r2SCAN run on LaMgOsO6 (P312) finished: calculated bandgap = 0.00 eV
GW (G0W0@HSE06) run on C10H6O6 (C2/c) finished: calculated bandgap = 5.12 eV
HSE06+D3(BJ) run on HfO3 (Cmcm), -1% biaxial strain in the (010) plane finished: calculated bandgap = 5.16 eV
r2SCAN run on Cu2Zr7O16 (Fddd) finished: calculated bandgap = 1.57 eV
PBEsol run on Zn2Au3Cu3Ba8 (Fmm2), Fmm2 chemical order, 100% hetero-pairs finished: calculated bandgap = 0.00 eV
PBEsol run on CaRhCoP2 (I-4m2), at 8 GPa finished: calculated bandgap = 0.00 eV
r2SCAN run on Ba2Ta5O9 (P4/mmm) finished: calculated bandgap = 0.00 eV
HSE06 run on CsBr2F (P4/mmm) finished: calculated bandgap = 3.08 eV
HSE06 run on NaAg2TaS4 (I-42m) finished: calculated bandgap = 2.12 eV
GLLB-SC run on GeAsSe (Pnna) finished: calculated bandgap = 2.55 eV
PBE0 run on Cs2PbF6 (P-3m1), at 1.5 GPa finished: calculated bandgap = 6.74 eV
B3LYP run on SnMoS2Te2 (C2) finished: calculated bandgap = 1.58 eV
HSE06 run on CdCuLiGeS4 (I-4) finished: calculated bandgap = 2.48 eV
HSE06 run on Cd3HgTe4 (P-4m2) finished: calculated bandgap = 1.11 eV; vs experiment: Cd0.75Hg0.25Te (alloy, F-43m): optical gap = 1.15 eV (film, electrodeposited as x = 0.72, annealed at 300 C with Hg loss, optical absorption)
HSEsol run on Pt2CoNiGe2 (P-4m2) finished: calculated bandgap = 0.00 eV
PBEsol+SOC run on CrVB2 (Amm2), at 10 GPa finished: calculated bandgap = 0.00 eV
HSE06 run on NpCsCl6 (R-3m) finished: calculated bandgap = 2.49 eV
PBEsol+DMFT run on Mn2Ni3AlS8 (R-3m) finished: calculated bandgap = 0.00 eV
HSE06 run on Y3GaN2 (P63/mmc) finished: calculated bandgap = 0.00 eV
r2SCAN run on Co3Ru4Nb (Cmm2), at 1.5 GPa finished: calculated bandgap = 0.00 eV
r2SCAN0 run on Cr2TeO6 (P4_2/mnm), FM spin arrangement finished: calculated bandgap = 4.49 eV
GW (G0W0@r2SCAN) run on Nb2CaO4 (Pbcm), start: r²SCAN finished: calculated bandgap = 2.09 eV
HSE12 run on Ga2NiZr6 (P-62m) finished: calculated bandgap = 0.00 eV
HSE06 run on Nd2ONBr (P3m1) (remark: 4f levels left out) finished: calculated bandgap = 3.36 eV
LDA run on thallium(I) oxide (R-3m) finished: calculated bandgap = 0.46 eV
WC run on Al9Cu4Ni2 (P-3m1) finished: calculated bandgap = 0.00 eV
LAK run on W2Ta2CN3 (Pm) finished: calculated bandgap = 0.00 eV
HSE06 run on BaCu2Si2O7 (Pnma) finished: calculated bandgap = 4.23 eV
r2SCAN run on PaCs5F9 (Cmc2_1) finished: calculated bandgap = 1.08 eV
r2SCAN+rVV10 run on V2CuF12 (P-1) finished: calculated bandgap = 1.10 eV
HSE06 run on Bi2OS2 (Cmc2_1) finished: calculated bandgap = 2.07 eV; vs experiment: Bi2OS2 (tetragonal layered, CeOBiS2 type, P4/nmm): band gap = 0.99 eV (powder, diffuse reflectance)
rSCAN run on AlNaAsH (P6_3mc) finished: calculated bandgap = 2.46 eV